DFT results

Formula & Space group & System & Functional & Remark & Result & experiment \\
\hline
BaPd2P2 & I4/mmm & - & PET-OMAD-S (machine-learned potential) & - & elastic constant C44 59.76 GPa; Poisson's ratio (Hill average) 0.315; longitudinal speed of sound in a polycrystal 4.688 km/s; transverse speed of sound in a polycrystal 2.435 km/s; elastic Debye temperature 307.5 K & - \\
cubic CZr & - & external pressure of 8 GPa & PBEsol & - & elastic constant C44 159.6 GPa; Poisson's ratio (Hill average) 0.222; longitudinal speed of sound in a polycrystal 8.589 km/s; transverse speed of sound in a polycrystal 5.136 km/s; elastic Debye temperature 732.1 K & CZr (Fm-3m) at ambient pressure: Poisson's ratio = 0.2 (single crystal, 298 K), longitudinal speed of sound = 8.24 km/s (298 K), Debye temperature = 587 K (diffraction); CZr (rock salt, Fm-3m) at ambient pressure: C44 = 159.3 GPa (single crystal) \\
BaIr2P2 & I4/mmm, no. 139 & - & PET-OMAD-S (machine-learned potential) & - & elastic constant C44 39.32 GPa; Poisson's ratio (Hill average) 0.260; longitudinal speed of sound in a polycrystal 4.155 km/s; transverse speed of sound in a polycrystal 2.366 km/s; elastic Debye temperature 291.1 K & Debye temperature = 292 K (ThCr2Si2-type tetragonal, ceramic, calorimetric, low-temperature specific heat) \\
rock-salt MgS & Fm-3m & at 5 GPa & PBEsol & - & elastic constant C44 57.56 GPa; Poisson's ratio (Hill average) 0.234; longitudinal speed of sound in a polycrystal 8.044 km/s; transverse speed of sound in a polycrystal 4.742 km/s; elastic Debye temperature 615.7 K & - \\
Ru2GeTa & P4/mmm & - & MACE-MPA-0 (machine-learned potential) & doubtful: the cell is unstable against strain in DFT & elastic constant C44 101.1 GPa; Poisson's ratio (Hill average) 0.366; longitudinal speed of sound in a polycrystal 5.224 km/s; transverse speed of sound in a polycrystal 2.400 km/s; elastic Debye temperature 327.6 K & - \\
Rb & Im-3m & at 6 GPa & LDA & - & elastic constant C44 7.16 GPa; Poisson's ratio (Hill average) 0.422 & Rb (bcc, Im-3m) at ambient pressure: Poisson's ratio = 0.3; Rb (cubic, Im-3m) at ambient pressure: C44 = 1.71 GPa (single crystal, 170 K) \\
Bi2ILuO4 & P4/mmm, no. 123 & - & PET-OMAD-S (machine-learned potential) & - & elastic constant C44 24.42 GPa; Poisson's ratio (Hill average) 0.235; longitudinal speed of sound in a polycrystal 3.591 km/s; transverse speed of sound in a polycrystal 2.115 km/s; elastic Debye temperature 267.0 K & - \\
Al5CuTa2 & P4/mmm, no. 123 & - & PET-OMAD-S (machine-learned potential) & - & elastic constant C44 88.11 GPa; Poisson's ratio (Hill average) 0.240; longitudinal speed of sound in a polycrystal 5.522 km/s; transverse speed of sound in a polycrystal 3.228 km/s; elastic Debye temperature 428.9 K & - \\